Simulation summary

r2SCAN+rVV10 with HSE06 band edges run on rhombohedral CdCl2 (0001) on a rhombohedral NaTmS2 (0001) substrate (remark: 4f levels left out) finished: valence band step from NaTmS2 to CdCl2 = -4.36 eV, conduction band step from NaTmS2 to CdCl2 = -2.67 eV
optPBE-vdW run on Y2PdAg (space group P4/mmm) finished: formation energy from the elements = -0.64 eV/atom
HSE06 + SOC run on junction between Hg0.6875Zn0.3125Se and CdS0.75Te0.25, strained to GaSb (001) finished: conduction band step from Hg0.6875Zn0.3125Se to CdS0.75Te0.25 = 0.823 eV, valence band step from CdS0.75Te0.25 to Hg0.6875Zn0.3125Se = 0.280 eV, calculated Eg(Hg0.6875Zn0.3125Se) = 0.301 eV, calculated Eg(CdS0.75Te0.25) = 1.404 eV
r2SCAN+rVV10 run on BiBrO2Ra (space group Cmcm, #63) finished: distance to the convex hull = 0.0 meV atom⁻¹, cohesive energy of the solid = 4.41 eV/atom, mass density = 7.57 g/cm3, ΔHf (incl. SOC) = -2.047 eV/atom
DFT-r2SCAN run on AuCa3Sn3 (space group C2/m, #12) finished: resistivity–mean free path product along the worst axis = 78.6 ×10⁻¹⁶ Ω m²
DFT-HSE06 run on In2S3 (space group C2/m), +1% biaxial strain in the (001) plane finished: calculated smallest direct gap = 1.858 eV; vs experimental value: unstrained In2S3 (β, I41/amd): smallest direct gap 2.03 eV (300 K, optical)
r2SCAN+rVV10 run on LaScSe3 (space group Pnma, #62), for T = 300 K finished: cubic-to-harmonic force ratio in percent at classical thermal displacements = 17, percentage of the inverse lifetime of heat-carrying phonons due to four-phonon collisions = 9, 100 × κC/(κP + κC) = 14
r2SCAN + SOC run on AsAuTe (space group Pca2_1, #29), p-type conduction (remark: The undoped crystal's own electrons and holes change the coefficient by 10 μV/K or more up to 10¹⁸ per cm³ at 600 K and up to 10¹⁹ at 900 K, and the second set's often at heavier doping and lower temperature too. Those values, of which some even have their sign reversed, hang on the gap, and on giving electrons and holes the same relaxation time. r2SCAN usually makes a gap too narrow. HSE06 gives these bands a gap of 0.72 eV) finished: max. power factor/τ (T = 300 K) = 16 ×10¹⁰ W/(m K² s), max. power factor/τ (T = 600 K) = 41 ×10¹⁰ W/(m K² s), max. power factor/τ (T = 900 K) = 66 ×10¹⁰ W/(m K² s)
r2SCAN+U run on Cl6SrTlU (space group P-31c, #163) finished: n-type DOS effective mass = 3.9 mₑ, effective conduction band density of states (300 K) = 1.9e+20 per cm³, energy offset of the next same-spin conduction band = 0.00 eV, absolute energy difference between the majority- and minority-spin conduction band edges = 0.19 eV, density-of-states mass md* for holes = 33 mₑ, hole effective density of states (Nv) at 300 K = 4.7e+21 per cm³
r2SCAN+rVV10 with HSE06 band edges run on ferroelectric orthorhombic ZrO2 (110) covered by orthorhombic TiSi (110) (remark: this method failed a lab check: a barrier's change between two metals on one substrate) finished: n-type Schottky barrier = 1.66 eV, p-type Schottky barrier = 3.84 eV
vdW-DF3-opt1 run on zinc-blende InN, biaxially strained by -1.2% in the (001) plane finished: volume = 15.4 Å³/atom; vs experimental value: unstrained InN (P63mc): volume 15.39 Å³/atom (diffraction)
DFT-r2SCAN run on half-Heusler PtSbSc, biaxially strained by -3% in the (110) plane finished: lowest zone-center optical phonon frequency (negative if imaginary) = 153.8 cm⁻¹, average κL at 300 K = 14.54 W/m-K, isotopically pure lattice thermal conductivity κ_pure at 300 K, averaged over x, y and z = 14.65 W/m-K
DFT (LDA) run on MgS (space group Pmmn), neutral Mg vacancy (site 2 of 2), 72-atom cell, S-rich (remark: doubtful: it includes the strain energy of another functional's geometry) finished: defect formation energy = 3.32 eV
r2SCAN+rVV10 run on Te0.8Ge0.12Si0.08 glass (remark: a learned potential made the glass) finished: harmonic heat capacity at 100 K = 0.173 J/g·K, harmonic heat capacity at 150 K = 0.194 J/g·K, harmonic heat capacity at 200 K = 0.204 J/g·K, harmonic heat capacity at 250 K = 0.209 J/g·K, harmonic heat capacity at 300 K = 0.213 J/g·K, harmonic heat capacity at 400 K = 0.216 J/g·K
DFT-r2SCAN run on Ti3Cu4 on Ge(001) finished: energy per unit interface area = -0.31 J/m2
DFT-r2SCAN run on strontium hexaaluminate (Al12O19Sr) finished: mean Bader atomic volume of strontium = 15.4 Å^3, mean Bader atomic volume of aluminum = 3.3 Å^3, mean Bader atomic volume of oxygen = 12.6 Å^3
r2SCAN+rVV10 run on Pnma PtSi(100) on Cmcm ZrGe2(010) finished: work of interfacial separation = 2.99 J/m2, minimum interfacial distance = 2.56 angstrom, contact potential = 1.34 eV
DFT-PBEsol run on Li3O4Sb (space group I4/mmm, #139) finished: mass density = 4.654 g/cm3, mean NN distance = 2.016 angstrom, lattice parameter a = 4.149 angstrom, c-axis lattice parameter = 8.565 angstrom, average Sb-site bond length (6 nearest neighbors) = 2.019 angstrom
r2SCAN+SOC run on AcNaPb2S4 (space group I4/mmm, #139), (100) slab, film thickness 14.8 Å (remark: doubtful: it includes the strain energy of another functional's geometry) finished: surface formation energy = 0.37 J/m2
r2SCAN with HSE06 band edges run on Ti3Rh5 on AlN (000-1) (remark: this method failed its lab check) finished: n-type Schottky barrier = 2.89 eV, p-type Schottky barrier = 2.71 eV
DFT-r2SCAN run on Li4Nb3O12Ta (space group R3, #146) (remark: without LO-TO splitting) finished: highest optical phonon frequency at Γ = 898 cm⁻¹
DFT-r2SCAN run on B2Cu2SSe3 (space group C2, #5) finished: dimensionless Fröhlich coupling strength for electrons = 0.154, electron polaron binding energy Ep = 8.0 meV, effective mass of the electron polaron = 0.45 mₑ, Fröhlich α (holes) = 0.167, polaronic binding energy of a hole = 8.6 meV, hole polaron effective mass = 0.42 mₑ
DFT-r2SCAN run on In2Pt2Sc (space group Pmmn, #59) finished: CIELAB lightness = 77, colour parameter a* = -4, CIELAB yellow-blue coordinate b* = 7, CIELAB chroma C* = 8
r2SCAN + SOC run on GePdS (space group Pca2_1, #29), p-type conduction (remark: The undoped crystal's own electrons and holes change the coefficient by 10 μV/K or more up to 10¹⁸ per cm³ at 300 K, up to 10¹⁹ at 600 K and up to 10²⁰ at 900 K, and the second set's often at heavier doping and lower temperature too. Those values, of which some even have their sign reversed, hang on the gap, and on giving electrons and holes the same relaxation time. r2SCAN usually makes a gap too narrow. HSE06 gives these bands a gap of 0.46 eV) finished: max. power factor/τ (T = 300 K) = 18 ×10¹⁰ W/(m K² s), max. power factor/τ (T = 600 K) = 46 ×10¹⁰ W/(m K² s), max. power factor/τ (T = 900 K) = 71 ×10¹⁰ W/(m K² s)
DFT-HSE06 run on chalcopyrite CuGaS2 finished: lattice parameter a = 5.365 angstrom, c-axis lattice parameter = 10.53 angstrom, mass density = 4.324 g/cm3, mean NN distance = 2.301 angstrom, average distance between Ga and its 4 nearest neighbours = 2.293 angstrom; vs experimental value: a = 5.35 Å (chalcopyrite, 300 K), density 4.38 g/cm³ (chalcopyrite, 298 K)
PET-OMAD-S (machine-learned potential) run on Ag3Bi6Ni2Pt (space group R-3, #148), biaxially strained by -0.5% in the (0001) plane finished: energy relative to the unstrained structure = 0.374 meV atom⁻¹, mean in-plane normal stress in the tension-positive convention = -0.535 GPa
r2SCAN+rVV10 run on C15H14O2S (space group P-1, #2) finished: mean Bader atomic volume of carbon = 10.2 Å^3, mean Bader atomic volume of hydrogen = 6.3 Å^3, mean Bader atomic volume of oxygen = 15.1 Å^3, mean Bader atomic volume of sulfur = 25.2 Å^3
r2SCAN+rVV10 run on La2Pt2Te (space group P4/mbm, #127) finished: reflectivity for light of wavelength 450 nm = 46 %, reflectivity for light of wavelength 550 nm = 44 %, reflectivity for light of wavelength 633 nm = 51 %, reflectivity for light of wavelength 650 nm = 52 %
DFT-r2SCAN run on MoNb2Zr (space group P4/mmm, #123) finished: formation energy from the elements = 0.00 eV/atom
DFT-HSE06 run on perovskite LaO3Y, O vacancy defect, Wyckoff position 8d at (0.19, 0.57, 0.69) (remark: further charges may be stable) finished: emission linewidth at 300 K for hole capture by the +1 charge state = 0.59 eV
DFT-HSE06 run on Hf5Ta2 (space group I4/mmm, #139) finished: lowest zone-center optical phonon frequency (negative if imaginary) = 53.65 cm⁻¹
r2SCAN + SOC run on Ba2MgO6U (space group Fm-3m, #225), p-type conduction (remark: The holes are so heavy that they may hop rather than move in bands, which the calculation assumes) finished: Seebeck coefficient S at T = 900 K and doping concentration 1e+18 cm⁻³ = 856 μV K⁻¹, Seebeck coefficient S at T = 900 K and doping concentration 1e+19 cm⁻³ = 658 μV K⁻¹, Seebeck coefficient S at T = 900 K and doping concentration 1e+20 cm⁻³ = 459 μV K⁻¹, Seebeck coefficient S at T = 900 K and doping concentration 1e+21 cm⁻³ = 258 μV K⁻¹